Computed values

[r2SCAN] AgLuSe2 (P3m1): magnetic moment per atom = 0.00 μ_B/atom
[r²SCAN+rVV10] CrRbCl3 (P2_1/c): theoretical density = 3.16 g/cm^3, energy relative to competing phases = 20 meV/atom, cohesive energy of the solid = 3.54 eV/atom
[HSE06] UAgF6 (P4_2/mcm): computed band gap = 3.64 eV
[r2SCAN] ZnGdSi (I-4m2): highest magnetic moment on any atom = 7.21 Bohr magnetons, saturation magnetisation μ_0M_s = 1.44 T, spin polarization ratio at the Fermi energy (absolute value) = 30 %, energy change from FM to the most stable non-FM ordering = 5 meV per magnetic atom
[r2SCAN] CdHgS2 (P-4m2): lowest ω_opt(Γ) (< 0 if imaginary) = 30.64 cm-1
[PET-OMAD, anharmonic (SCPH), static frequency at 300 K (on a structure that the potential relaxed and DFT didn't)] Cd4LiP3 (R-3m), temperature: 300: lowest static optical phonon frequency at Γ (SCPH, ML potential, 300 K) = -15 cm-1
[r2SCAN] V2ThO7 (P6_3/mmc): formation energy per atom = -3.02 eV/atom
[r2SCAN] HfTi2CN2 (I4/mmm): lowest ω_opt(Γ) (< 0 if imaginary) = 188.3 cm-1
[r²SCAN+D4] Ta2BSe2 (P-3m1): exfoliation energy per unit area = 18.6 meV Å⁻²
[PBEsol against the same mixture] Zn3OsHo4 (Im-3m), compare: mixture: E(compound) − E(competing-phase mixture) in PBEsol = 34 meV/atom
[r2SCAN] Ta3C2 (P-3m1): average volume per atom = 12.8 Å³ per atom
[r2SCAN] ordered Sr0.5Ca1.5Pb (Pn-3m): magnetic moment per atom = 0.00 μ_B/atom
[r²SCAN+rVV10] Bi4O7 (P2_12_12_1) (remark: without LO-TO splitting): highest optical phonon frequency at Γ = 657 cm-1
[LDA (VWN)] Ti2ZrN3 (I4/mmm): electronic DOS in a window of about ±0.2 eV centered on the Fermi energy = 0.373 states/eV per atom
[r2SCAN] Ga16Co7Hf6 (Fm-3m): highest magnetic moment on any atom = 0.70 Bohr magnetons, saturation magnetisation μ_0M_s = 0.12 T, spin polarization ratio at the Fermi energy (absolute value) = 50 %
[PBEsol] Na (Im-3m): elastic tensor component C44 = 6.35 GPa, isotropic Poisson ratio (VRH) = 0.345 [measured: C44 = 4.3 GPa, Poisson's ratio = 0.34 (bcc, 298 K, annealed)]